Simulation summary

Q: What does r²SCAN give for TiRe24Ga4 in I-43m?
A: The shear modulus is 80 GPa and the Young's modulus E is 222 GPa.

Task: estimate the r²SCAN+rVV10 result for Al(SO4)F in P-1.
Answer: shear modulus 49 GPa and Young's modulus E 123 GPa

Q: What does r²SCAN give for YRhIn5 in P4/mmm?
A: The shear modulus is 39.5 GPa, the Young's modulus E is 102 GPa, the negative ratio of transverse to axial strain is 0.29, the density ρ is 7.97 g/cm^3, the K is 79.1 GPa and the universal anisotropy index A^U is 0.07.

Task: estimate the r²SCAN result for LaBi3Ge3Se9S3 in R3c.
Answer: shear modulus 20 GPa and Young's modulus E 50 GPa

In the lab, CaMg2Bi2 (P-3m1) shows a density of 5.8 g/cm³ (Al2CaSi2 type, direct density measurement) and a bulk modulus of 37 GPa (synchrotron XRD in a diamond anvil cell).
Q: What does r²SCAN+rVV10 give for CaMg2Bi2 in P-3m1?
A: The shear modulus is 26.8 GPa, the Young's modulus E is 65.8 GPa, the negative ratio of transverse to axial strain is 0.23, the density ρ is 5.66 g/cm^3, the K is 39.9 GPa and the universal anisotropy index A^U is 0.10.

Q: What does r²SCAN give for Ca2Pd3P3 in Immm?
A: The shear modulus is 48.3 GPa, the Young's modulus E is 126 GPa, the negative ratio of transverse to axial strain is 0.31, the density ρ is 5.74 g/cm^3, the K is 106 GPa and the universal anisotropy index A^U is 0.17.

Task: estimate the r²SCAN result for Sr3Al4Sn2 in P-62m.
Answer: shear modulus 25.1 GPa, Young's modulus E 63.6 GPa, negative ratio of transverse to axial strain 0.27, density ρ 4.22 g/cm^3, K 45.4 GPa and universal anisotropy index A^U 0.45

As measured, CrTaO4 (alloy, P42/mnm) has a shear modulus of 107 GPa and a Young's modulus of 268 GPa.
Q: What does r²SCAN+U give for CrTaO4 in I41md?
A: The shear modulus is 115 GPa and the Young's modulus E is 296 GPa.

Task: estimate the r²SCAN result for Mg2Pd6Ag in P42/mnm.
Answer: shear modulus 49 GPa and Young's modulus E 131 GPa

Q: What does r²SCAN give for MnCo6Al5 in Cmmm?
A: The shear modulus is 114 GPa and the Young's modulus E is 283 GPa.

Task: estimate the r²SCAN result for LaPd3Se4 in Pm-3n.
Answer: shear modulus 27.6 GPa, Young's modulus E 75.3 GPa, negative ratio of transverse to axial strain 0.36, density ρ 7.25 g/cm^3, K 91.8 GPa and universal anisotropy index A^U 0.01

Q: What does r²SCAN give for FePd2Pt5 in I4/mmm?
A: The shear modulus is 77 GPa and the Young's modulus E is 208 GPa.

Q: What does r²SCAN give for Ca3Tl in Fm-3m?
A: The shear modulus is 12.9 GPa, the Young's modulus E is 32.7 GPa, the negative ratio of transverse to axial strain is 0.27, the density ρ is 4.13 g/cm^3, the K is 24.0 GPa and the universal anisotropy index A^U is 2.5.

Task: estimate the r²SCAN result for Rh3Ge2 in P-3m1.
Answer: shear modulus 69.9 GPa, Young's modulus E 187 GPa, negative ratio of transverse to axial strain 0.34, density ρ 10.1 g/cm^3, K 191 GPa and universal anisotropy index A^U 0.42

Q: What does r²SCAN+rVV10 give for Ba3Bi2Se6 in C2/m?
A: The shear modulus is 17.3 GPa, the Young's modulus E is 45.7 GPa, the negative ratio of transverse to axial strain is 0.32, the density ρ is 5.99 g/cm^3, the K is 42.1 GPa and the universal anisotropy index A^U is 0.78.

Q: What does r²SCAN+rVV10 give for Y3Sb2As in P-3m1?
A: The shear modulus is 45.3 GPa, the Young's modulus E is 112 GPa, the negative ratio of transverse to axial strain is 0.24, the density ρ is 5.84 g/cm^3, the K is 71.0 GPa and the universal anisotropy index A^U is 0.91.

Q: What does r²SCAN+rVV10 give for ordered Hg0.2Cd0.8Te in I-4?
A: The shear modulus is 14 GPa and the Young's modulus E is 37 GPa.

Task: estimate the r²SCAN result for Fe6CN2 in C2/m.
Answer: shear modulus 90.7 GPa, Young's modulus E 229 GPa, negative ratio of transverse to axial strain 0.26, density ρ 6.93 g/cm^3, K 161 GPa and universal anisotropy index A^U 0.03

Q: What does r²SCAN+U give for α-MnB2O4?
A: The shear modulus is 102 GPa, the Young's modulus E is 257 GPa, the negative ratio of transverse to axial strain is 0.26, the density ρ is 4.00 g/cm^3, the K is 169 GPa and the universal anisotropy index A^U is 0.33.

Task: estimate the r²SCAN result for MgCdZn2O4 in I-42m.
Answer: shear modulus 35.0 GPa, Young's modulus E 96.3 GPa, negative ratio of transverse to axial strain 0.38, density ρ 5.39 g/cm^3, K 131 GPa and universal anisotropy index A^U 2.1

Task: estimate the r²SCAN result for UPdGe in Pnma.
Answer: shear modulus 46 GPa and Young's modulus E 119 GPa

Task: estimate the r²SCAN+rVV10 result for C12H7Br3O in P-1.
Answer: shear modulus 3.6 GPa, Young's modulus E 9.6 GPa, negative ratio of transverse to axial strain 0.35, density ρ 2.28 g/cm^3, K 10.0 GPa and universal anisotropy index A^U 9.5

Task: estimate the r²SCAN result for Sc4Si2N in I4/mmm.
Answer: shear modulus 63.9 GPa, Young's modulus E 160 GPa, negative ratio of transverse to axial strain 0.25, density ρ 3.29 g/cm^3, K 108 GPa and universal anisotropy index A^U 0.43

Task: estimate the r²SCAN+U+rVV10 result for Tl2CuAsO4 in P21.
Answer: shear modulus 11 GPa and Young's modulus E 31 GPa